First-principles data

When Nb4SiSb2 in I4/mcm is calculated with r2SCAN+rVV10, the magnetic moment per atom is 0.0 μ_B/atom. We ran PBE on Hf3NbN4 in Pm-3m and found that its density of electronic states g(E) within roughly 0.4 eV on either side of the Fermi level is 0.390 states/eV per atom. We ran r2SCAN on ordered Mg0.25Zn0.75O in P3m1, No. 156 (-0.5% (0001) biaxial strain) and found that its calculated band gap Eg is 1.6 eV. Measurements on Mg0.25Zn0.75O (alloy, wurtzite, P63mc) find a band gap of 3.8 eV (film, 300 K, optical absorption). We ran optB88-vdW on a nanosheet of epsilon-MoO3 (number of layers: 2) and found that its cleaving energy is 0.5 J/m2.